{"formula": "La2Rh2Zn intermetallic", "sg": "Immm", "xc": "DFT-r2SCAN", "lanthanum electric field gradient (Vzz) [×10²¹ V/m²]": 5.51, "asymmetry parameter of the electric field gradient at La": 0.56, "magnitude of the La quadrupole coupling constant [MHz]": 27.4, "highest La NQR frequency [MHz]": 5.68, "rhodium electric field gradient (Vzz) [×10²¹ V/m²]": 14.1, "asymmetry parameter of the electric field gradient at Rh": 0.47}
{"formula": "Mg2Au2Zn intermetallic", "sg": "Immm", "xc": "DFT-r2SCAN", "partial DOS of Au 5d states at EF per eV and Au atom": 0.065, "partial DOS of Zn 3d states at EF per eV and Zn atom": 0.005}
{"formula": "LaOs3IrAs12", "sg": "R-3", "xc": "DFT-r2SCAN", "magnetic moment [μ_B/atom]": 0.0}
{"formula": "thallium magnesium uranium selenide Tl2MgUSe4", "sg": "P2/m", "xc": "DFT-HSE06", "computed smallest direct band-gap energy Eg,dir [eV]": 1.86}
{"formula": "Ni6Ga2Zn", "sg": "C2/m", "xc": "DFT-r2SCAN", "volume [Å^3/atom]": 11}
{"formula": "sodium aluminum selenide NaAlSe2", "sg": "I-42d", "case": "+0.8% uniaxial strain parallel to [110]", "expt.": "unstrained NaAlSe2 (C2/c): volume = 24.88 Å³/atom (diffraction)", "xc": "DFT-HSE06", "volume [Å^3/atom]": 26}
{"formula": "strontium silver gold nitride Sr4AgAuN", "sg": "Cmcm", "xc": "DFT-r2SCAN", "ε2^inter(0.5 eV)": 20, "ε2^inter(0.75 eV)": 14, "ε2^inter(1 eV)": 23, "ε2^inter(1.25 eV)": 22, "ε2^inter(1.5 eV)": 7.8, "ε2^inter(2 eV)": 6.0}
{"formula": "NpSeO5", "case": "sheet", "xc": "DFT-r2SCAN", "conduction band minimum below the vacuum level [eV]": 5.9}
{"formula": "ZnCaAsF", "sg": "R-3m", "xc": "DFT-r2SCAN", "volume [Å^3/atom]": 18}
{"formula": "Zr2Ir2Ga intermetallic", "sg": "Immm", "xc": "DFT-r2SCAN", "reflectance at 450 nm [%]": 43, "reflectance at 550 nm [%]": 39, "reflectance at 633 nm [%]": 49, "reflectance at 650 nm [%]": 52}
{"formula": "zinc aluminate spinel", "case": "-3% biaxial strain parallel to (110)", "expt.": "unstrained ZnAl2O4 (Fd-3m): volume = 9.44 Å³/atom (diffraction)", "xc": "DFT-PBEsol", "volume [Å^3/atom]": 9}
{"formula": "HfSe5", "sg": "Cmcm", "case": "neutral Hf vacancy, 36-atom cell", "xc": "rev-vdW-DF2", "remark": "doubtful", "total spin moment ms of the cell [μ_B]": 0.159, "maximum local spin moment [μ_B]": 0.010}